Calculated properties

Formula	Symmetry	System	Method	Remark	Result	measured
γ-SnF2	-	-	HSE06	-	calculated direct band gap 4.86 eV	-
Ca2 Sb1	I4/mmm	-	r²SCANh	-	calculated band gap Eg 0.5 eV	-
Sb2 V1	I4/mcm	-	LDA	-	atomic volume 19 Å³/atom	volume = 20.18 Å³/atom (293 K, diffraction)
AlB2-type YB2	P6/mmm	-	rSCAN	-	DOS near EF (about ±0.2 eV) 0.287 states/eV per atom; avg. Fermi velocity vF 6.466 10⁵ m/s	-
B1 K1 O2	Fd-3m	-	r²SCAN	-	calculated direct band gap 6.85 eV	-
ordered GeAs0.5P0.5	-	nanosheet	HSE03	-	calculated largest gap near EF 2.020 eV; calculated energy gap between occupied and unoccupied states 2.020 eV	-
cubic Laves phase SrRh2	-	(111)-oriented surface	PET-MAD	-	ETS for N2 dissociation (relaxed and evaluated with an ML potential) 1.09 eV; non-dissociative N2 adsorption energy for structures optimised and evaluated with a machine-learning interatomic potential -1.22 eV; MLIP energy of adjacent coadsorbed N2 fragments (MLIP-relaxed structures) -0.39 eV	-
Co2 Ga3	P-3m1	-	r²SCAN	-	atomic volume 13 Å³/atom	-
Br2 O1 Y1	C2/m	-	r²SCAN+rVV10	-	ρ 4.71 g cm⁻³; decomposition energy ΔEd (compound minus competing phases) 26 meV atom⁻¹; cohesive energy (E_coh) 4.96 eV atom⁻¹	-
ordered Ga0.5Al0.5N	P3m1	-	PET-MAD-S 1.6 (machine-learned potential)	-	atomic volume 11 Å³/atom	-
ordered Sc0.6In0.4N	I4/mmm	-	LDA	-	directionally averaged hole effective mass (harmonic mean) 0.514 mₑ	-
TiNbCo6	P-6m2	-	PBE	-	DOS near EF (about ±0.2 eV) 1.105 states/eV per atom	-
As1 In3 S4 Zn1	P1	-	r²SCAN	-	ρ 4.40 g cm⁻³; decomposition energy ΔEd (compound minus competing phases) 26 meV atom⁻¹; cohesive energy (E_coh) 3.30 eV atom⁻¹	-
NbMo2	I4/mmm	-	r²SCAN	-	wavenumber of the lowest-lying optical phonon at the Brillouin zone centre (negative if imaginary) 192.2 cm-1; phonon contribution to the basal-plane electrical resistivity at 300 K 4.270 μΩ·cm; phonon contribution to the c-axis resistivity at 300 K 5.137 μΩ·cm; electron-phonon coupling parameter 0.233; mean free path le of conduction electrons at 300 K 20.34 nm	-
Ga1 Li1 O4 Zn2	Pc	-	r²SCAN	-	enthalpy of formation -1.9 eV atom⁻¹	-
Cr1 F2	Pna2_1	-	r²SCAN+U+rVV10	-	magnetic moment 1.3 μB/atom	-
As2 Bi1 K1 Mg4	P4/mmm	-	r²SCAN	-	optical dielectric constant 7.38; min. optical phonon freq. 21 cm-1; top of the phonon spectrum at Γ with the LO–TO correction applied 301 cm-1; in-phase vibration frequency of K and its periodic replicas 59 cm-1	-
Dy2 Ga5 Pd3	Ibam	-	r²SCAN, at 300 K with vibrations	-	r2SCAN volume at 300 K including vibrational effects 18.31 Å³/atom	-
Br3 Cs4 Ni1 O2	P2_1/m	-	r²SCAN+U	the magnetic order is undecided	magnetic moment 0.1 μB/atom	-
C1 Hf1 Zr1	R3m	-	PBEsol	-	bulk elastic modulus 137 GPa	-
Na1 O2 Tl1	R-3m	-	HSE06	-	magnetic moment 0.0 μB/atom	-
MgCdSn2O6	R3	-	HSE06	-	calculated band gap Eg 3.2 eV	-
Na	Im-3m	at a pressure of 2 GPa	PBEsol	-	DOS near EF (about ±0.2 eV) 0.415 states/eV per atom; avg. Fermi velocity vF 11.10 10⁵ m/s; arithmetic mean of the Voigt and Reuss shear moduli 4.01 GPa; VRH-averaged elastic modulus E 11.02 GPa; C11 16.12 GPa; C12 13.87 GPa	Na (Im-3m) at ambient pressure: C12 = 6.2 GPa (300 K); Na (bcc, Im-3m) at ambient pressure: shear modulus = 2.53 GPa (298 K), Young's modulus = 6.8 GPa (298 K), C11 = 7.4 GPa (single crystal, 300 K, adiabatic)
B1 Hf3 N3 Sc1	Pm-3m	-	r²SCAN	-	atomic volume 12 Å³/atom	-